{"compound": "P4 Ru3 Y1", "space_group": "P2_1/c", "method": "r²SCAN+rVV10", "calculated band gap [eV]": 0.00}
{"compound": "β-Cu2HgI4", "space_group": "I-42m", "method": "r²SCAN+rVV10", "calculated minimum direct band gap with spin-orbit coupling [eV]": 0.73, "experiment": "Cu2HgI4 (I-42m): band gap = 1.96 eV (film, optical measurement)"}
{"compound": "Ag2RuBr4F2", "space_group": "C2/m", "system": "99Ru Mössbauer spectrum", "method": "r²SCAN+rVV10", "Ru IS vs. Ru metal [mm/s]": -0.35, "e²qQ for Ru [mm/s]": 0.65, "EFG tensor eigenvalue V_zz for Ru [×10²¹ V/m²]": 8.39, "asymmetry parameter η of the Ru EFG tensor": 0.03}
{"compound": "Bi2 Cu1 F12", "space_group": "P-1", "method": "r²SCAN+U+rVV10", "Bader partial charge averaged over Bi sites [e]": 3.00, "Bader partial charge averaged over Cu sites [e]": 1.52, "Bader partial charge averaged over F sites [e]": -0.63}
{"compound": "Ca1 La1 Mg10", "space_group": "Pmmm", "method": "r2SCAN", "number of electrons in occupied 5d states per La atom": 3.0, "occupied La 5d band center relative to the Fermi level [eV]": -1.15, "number of electrons in occupied 4f states per La atom": 0.1, "occupied La 4f band center relative to the Fermi level [eV]": -0.86}
{"compound": "Mg2 O6 Sb1 Y1(10-1) slab", "space_group": "C2/m", "method": "r2SCAN", "surface energy per unit area [J m-2]": 1.20}
{"compound": "Cr2 Mn1 S1 Se3", "space_group": "Cm", "method": "r2SCAN", "Se a-axis RMS displacement at 298 K [Å]": 0.085, "root mean square displacement (RMSD) of Se along the crystallographic b axis at 298 K [Å]": 0.079, "√⟨u_c²⟩ of Se at 298 K [Å]": 0.080, "S a-axis RMS displacement at 298 K [Å]": 0.082, "root mean square displacement (RMSD) of S along the crystallographic b axis at 298 K [Å]": 0.081, "√⟨u_c²⟩ of S at 298 K [Å]": 0.081}
{"compound": "NbRhCuGa", "space_group": "F-43m", "method": "r2SCAN", "VB1–VB2 splitting [eV]": 0.00}
{"compound": "N3 Sc2 Y1", "space_group": "P-3m1", "system": "hydrogen interstitial defect, under the most favorable growth conditions for the defect", "method": "r²SCAN with HSE06 band edges", "defect formation energy E^f for a mid-gap Fermi level [eV]": 0.91}
{"compound": "F4 Li1 Sc1", "space_group": "I4_1/a", "method": "r2SCAN", "max. polar LO freq. [1/cm]": 649}
{"compound": "Li2MgIr", "space_group": "P-43m", "system": "Mn substituting for Mg (next to 4 Ir, 4 Li and 6 Mg), 1 in 8", "method": "PBEsol", "near-Fermi-level density of states (DOS, window half-width ≈ 0.4 eV) [states/eV per atom]": 0.391, "spin polarization ratio near the Fermi energy [%]": 12.56, "total magnetization of the cell [μB]": 3.623, "maximum atom-resolved spin moment [μB]": 3.235}
{"compound": "Ge1 Te4 Zn2", "space_group": "I-42m", "system": "uniaxially strained by -1.5% along [100]", "method": "MACE-MPA-0+D3(BJ) (machine-learned potential)", "E_strain [meV/atom]": 0.382, "σ_uniaxial (tensile > 0) [GPa]": -0.280}
{"compound": "Ge2 Se1 Te1", "space_group": "Pm", "system": "substitutional gallium impurity at the germanium site, site at 0 0 0, multiplicity 1, Wyckoff letter a", "method": "HSE06", "(-/0) acceptor level above the valence band [eV]": 0.00, "(-/0) acceptor level below the conduction band [eV]": 0.20}
{"compound": "Ge2Sn2S3Se", "space_group": "R-3m", "method": "PET-OMAD-S (machine-learned potential)", "elastic constant C44 [GPa]": 52.11, "ν_H": 0.289, "polycrystalline P-wave velocity [km s⁻¹]": 4.389, "polycrystalline transverse sound velocity [km s⁻¹]": 2.390, "Debye temperature from elastic constants [K]": 284.1}
{"compound": "Al2 K1 Nb1 O6(001) slab", "space_group": "C2/c", "system": "5.7 Å thin film", "method": "HSE06", "calculated band gap [eV]": 5.47}
{"compound": "Ge1 Pu1", "space_group": "Pnma", "system": "(100)-plane biaxial strain: +1%", "method": "HSE06", "calculated band gap [eV]": 0.00}